Experiment gives SbBr3 (Pnma) a volume of 34.31 Å³/atom (diffraction). With r²SCAN+rVV10, we obtain for antimony tribromide (SbBr3) in Pnma, no. 62 a volume of 33.2 Å³/atom.
Calculations on In2Al2NP3 in C2, no. 5 with r2SCAN yield a volume of 19.8 Å³/atom.
With r²SCAN+rVV10, we obtain for ReTeSe in F-43m, no. 216 a volume of 22.3 Å³/atom.
Calculations on SrLaCd in I4/mmm, no. 139 with r2SCAN yield a volume of 37.8 Å³/atom.